Simulation summary

phonons alone in r2SCAN, at 300 K run on Al7ZnSc3Ge (Cmcm) finished: r2SCAN electron mean free path at 300 K = 10.3 nm
HSE06 run on Na2Ni3Se4 (Fmmm) finished: calculated E_gap = 1.1 eV
r2SCAN+U run on Cr3CoP6Te2O24 (P1) finished: valence band edge splitting ΔEv between spin channels = 0.35 eV, fully spin-polarised energy range at the bottom of the conduction band = 0.36 eV
r2SCAN run on MoWNb (Fmm2) finished: niobium electric field gradient (Vzz) = 3.96 ×10²¹ V/m², niobium electric field gradient (EFG) asymmetry parameter = 0.41, unsigned quadrupole coupling constant (QCC) of Nb = 30.6 MHz, max. NQR freq. (Nb) = 5.03 MHz, tungsten electric field gradient (Vzz) = -5.34 ×10²¹ V/m², tungsten electric field gradient (EFG) asymmetry parameter = 0.54
r2SCAN run on SnIn2CdO6 (R-3) (remark: doubtful) finished: hole conductivity effective mass (directional harmonic mean) = 1.681 m0
RPA@r2SCAN run on ZrLiNO (Pmmn) finished: formation energy from the elements = -2.2 eV per atom
r2SCAN run on 9R Cu (01-12), terminated by half a plane of Cu, with Cu and Cu beneath finished: average surface stress (fxx + fyy)/2 (positive in tension) = 1.4 N/m
r2SCAN run on IrNi2Co (P2/m) finished: cobalt 3d density of states at the Fermi energy per eV per cobalt atom = 0.97, nickel 3d density of states at the Fermi energy per eV per nickel atom = 0.89, iridium 5d density of states at the Fermi energy per eV per iridium atom = 0.79
r2SCAN run on CuCaSi3 (I4mm) finished: product of resistivity and electron mean free path along the c direction = 53.50 10⁻¹⁶ Ω m²
r2SCAN+rVV10 run on Sb2O2ClF (P-1) finished: net magnetic moment μ = 0.0 Bohr magnetons per atom
rVV10 run on C4H3N3 (Pc), at 6 GPa finished: average volume per atom = 8 Å3/atom; vs experimental value: C4H3N3 (Pc) at ambient pressure: volume = 10.74 Å³/atom (158 K, diffraction)
DD-r2SCANH with spin-orbit coupling run on Cu2BeSiTe4 (I-4) finished: lowest direct band-to-band transition energy minus band gap in DD-r2SCANH = 0.33 eV
r2SCAN run on Ni5YB2 (Immm) finished: density ρ = 7.61 g/cm³, signed distance to the hull of all other phases (positive above) = 19 meV per atom, cohesive energy per atom = 5.40 eV per atom, total DOS at the Fermi energy = 0.49 per eV per atom
r2SCAN run on W2C (101) (Pnnm), W-terminated, with C beneath finished: average surface stress (fxx + fyy)/2 (positive in tension) = 1.6 N/m
r2SCAN run on K2Pt(H2O2)(CN)4 (C2/c) finished: electron band mass = 0.54 m0
r2SCAN+rVV10 run on Bi3Y6SbSe2 (C2/m) finished: ε′(633 nm) = 9.1, imaginary permittivity ε″ at 633 nm = 8.7